V2CuAu in P4mm was studied in r²SCAN, where its Re(ε) at 633 nm equals 7.3 and its absorptive part ε$_{2}$ of the complex permittivity for 633 nm light equals 35. Within r²SCAN+rVV10, Ni$_{3}$In$_{2}$Se$_{2}$ shandite is found to have an enthalpy of formation of -0.37 eV per atom. Tl$_{2}$AgBr$_{2}$Cl in No. 36 was studied in r²SCAN+rVV10, where its intralayer electron effective mass equals 0.46 m0, its n-type DOS effective mass equals 1.5 m0, its N$_{c}$ at room temperature equals 4.7e+19 cm⁻³, its energy separation between the two lowest conduction bands equals 0.00 eV, its hole effective mass equals 1.8 m0 and its hole mass m$_{h}$ along the layers equals 1.6 m0. P$\bar{6}$2m TaN (11$\bar{2}$0) deposited on P$\bar{4}$m2 InGaSb$_{2}$ (001) [zincblende (100)] was studied in r²SCAN+rVV10, where its shortest nearest-neighbour distance across the interface equals 1.95 Å. In the lab, Ir0.5Pt0.5 (fcc solid solution, Fm-3m) shows a bulk modulus of 321 GPa (300 K, synchrotron XRD in diamond anvil cell). Within PET-OMAD-S (machine-learned potential), PtIr in No. 59 is found to have a B$_{0}$ of 301 GPa. When TiSb2 (I4/mcm) is measured, the bulk modulus is 91 GPa (CuAl2-type, resonant ultrasound spectroscopy). titanium diantimonide in No. 140 was studied in r²SCAN, where its B$_{0}$ equals 94 GPa. Experiment gives BiTaO4 (phase not stated) a density of 9.149 g/cm³ (from XRD lattice parameters). beta-bismuth orthotantalate was studied in r²SCAN+rVV10, where its volumetric mass density equals 9.36 g cm⁻³, its E$_{hull}$ (compound itself excluded from the hull) equals 5 meV/atom and its cohesive energy per atom equals 6.15 eV per atom. Ba$_{2}$NiSb$_{2}$ in No. 12 was studied in r²SCAN+rVV10, where its interband part of Im ε(ω) at a photon energy of 3 eV equals 7.5 and its interband part of Im ε(ω) at a photon energy of 5 eV equals 6.9. VCr3Ni3 in P21/m was studied in r²SCAN, where its enthalpy of formation equals -0.07 eV per atom. The neutral $\mathrm{V_{Ti}}$ defect (8-fold site) in Ti$_{5}$P$_{3}$ in No. 193 (P-rich environment, 32 atoms per supercell) was studied in r²SCAN-L (remark: doubtful: it includes the strain energy of another functional's geometry), where its defect formation energy equals -0.49 eV. Within r²SCAN + SOC, electron transport in Ca$_{3}$InAs$_{2}$N in No. 71 (remark: The undoped crystal's own electrons and holes change the coefficient by 10 μV/K or more up to 10¹⁸ per cm³ at 300 K, up to 10¹⁹ at 600 K and up to 10²⁰ at 900 K, and the second set's often at heavier doping and lower temperature too. Those values hang on the gap, and on giving electrons and holes the same relaxation time. r2SCAN usually makes a gap too narrow. HSE06 gives these bands a gap of 0.02 eV) is found to have a maximum power factor divided by relaxation time at room temperature with a Seebeck coefficient magnitude of at least 100 μV/K of 1.8 ×10¹⁰ W/(m K² s) and a maximum power factor divided by relaxation time at 600 K with a Seebeck coefficient magnitude of at least 100 μV/K of 15 ×10¹⁰ W/(m K² s). Within r²SCAN, Y$_{2}$InN in No. 166 is found to have a free-carrier plasma frequency of 4.14 eV, a root-mean-square Fermi velocity of 5.18 ×10⁵ m/s, a ρ$_{0λ}$ product of 15.5 ×10⁻¹⁶ Ω m², a minimum plasma energy ħω_p of 2.88 eV, a Drude plasma energy (maximum over directions) of 4.64 eV and a resistivity–mean free path product along the best axis of 12.7 ×10⁻¹⁶ Ω m².